First-principles data

Formula	Space group	Case	Method	Remark	Result	lab value
InScYN3	Imm2	under biaxial strain of -1.5% in the (001) plane, other dimensions fixed	mTASK	-	computed band gap E_g 2.2 eV	-
TiHfCAs	P-3m1	-	r²SCAN	-	maximum ρλ over the transport axes 26.6 ×10⁻¹⁶ Ω m²	-
C26H16N8O4	P-1	-	r²SCAN+rVV10	-	avg. Bader charge (C) 0.43 e; avg. Bader charge (H) 0.26 e; avg. Bader charge (O) -1.20 e; avg. Bader charge (N) -1.32 e	-
Sr2Pd6SnB	R-3m	-	r²SCAN	-	avg. Bader charge (Sr) 1.41 e; avg. Bader charge (Pd) -0.52 e; avg. Bader charge (Sn) 0.14 e; avg. Bader charge (B) 0.16 e	-
Co2PbRbCl8	R-3	-	r²SCAN+U+rVV10	-	magnetic moment on the lead atom 0.07 μB; magnetic moment on the cobalt atom 2.60 μB	-
CoCeGeH	P4/nmm	-	r²SCAN	-	average volume per atom 15 Å³/atom	volume = 15.78 Å³/atom (diffraction)
RbCl2F (110) surface	P4/mmm	8.4-Å-thick slab	r²SCAN+rVV10	-	E_vac − E_CBM 3.6 eV	-
Zn2TeS	Cm	N incorporated on the Te sublattice, Wyckoff site 2a, x = 0.43, y = 0, z = 0.79	r²SCAN with HSE06 band edges	-	acceptor ionization energy (0/−) 0.05 eV; (0/−) charge transition level below the CBM 2.06 eV	-
HfMo2N4	Pnnm	-	r²SCAN	-	ρ 8.99 g/cc; cohesive energy per atom 6.35 eV per atom; DOS at E_F 0.007 per eV per atom	-
NaErO2	C2/c	Na on Er's site, site 4e at 0 0.31 0.25, in the growth that favours it most	r²SCAN with HSE06 band edges	further charges may be stable	defect formation energy with E_F halfway between the VBM and CBM -1.51 eV	-
Zr2V6Sb9	P4/nmm	-	r²SCAN	-	average Bader volume of Zr 15.7 Å3; average Bader volume of V 12.4 Å3; average Bader volume of Sb 27.5 Å3	-
Cu4LiNaK2Se4	C2/m	-	HISS	-	average volume per atom 21 Å³/atom	-
Mo3B2	P4/mbm	-	r²SCAN	-	real permittivity ε′ at 633 nm -8.9; imaginary part of the dielectric constant at a wavelength of 633 nm 24	-
IrSiS	P21/c	-	B1WC	-	computed smallest direct gap 2.165 eV	-
CuPbKBr5	C2/c	-	r²SCAN+U+rVV10	-	Cu spin moment magnitude (with SOC) 0.45 μB	-
SnHfSi2O7	C2	Nb incorporated on the Hf sublattice	DD-RSH-CAM	-	(2−/3−) charge transition level above the VBM 4.04 eV; (2−/3−) charge transition level below the CBM 1.15 eV	-
CrFeB	Ima2	-	r²SCAN	-	450 nm reflectance 53 %; 550 nm reflectance 57 %; 633 nm reflectance 56 %; 650 nm reflectance 56 %	-
Rh3Ru2	C2/m	-	r²SCAN	-	Fermi-level DOS projected onto Ru 4d orbitals (per eV per Ru atom) 1.16; Fermi-level DOS projected onto Rh 4d orbitals (per eV per Rh atom) 0.92	-
Ir2NiSr2	Immm	-	r²SCAN	-	plasma frequency 5.21 eV; rms electron group velocity at E_F 7.33 ×10⁵ m/s; ρ_0λ product 13.9 ×10⁻¹⁶ Ω m²; min. plasma freq. 1.26 eV; largest principal value of ω_p 7.44 eV; resistivity–mean free path product along the best axis 7.20 ×10⁻¹⁶ Ω m²	-
ZnCd2Se3	Cmc21	-	r²SCAN	-	computed minimum direct energy gap 1.31 eV	ZnCd2Se3 (alloy, P63mc): band gap = 1.99 eV (295 K, photoluminescence)
Zr3Hf	Imm2	-	r²SCAN	-	L* 84; colour parameter a* -2; CIELAB yellow-blue coordinate b* 2; chroma C* 3	-
Hg3Tl2Te4	C2/c	-	r²SCAN+rVV10	-	modulus of rigidity (G) 13 GPa; Young's modulus of elasticity 32 GPa	-
SeOF	P1	-	r²SCAN+rVV10 shifted to the HSE06 gap	-	static index of refraction (electronic only) 2.08; ε_∞ 4.34; 589 nm refractive index 2.19; Δn (long-wavelength limit) 0.280; Δn at 589 nm 0.403; Abbe number 13	-
GeSe (germanium monoselenide)	P3m1	-	DFT-LDA	-	lowest optical phonon frequency at Γ (imaginary shown as negative) 178.7 1/cm	-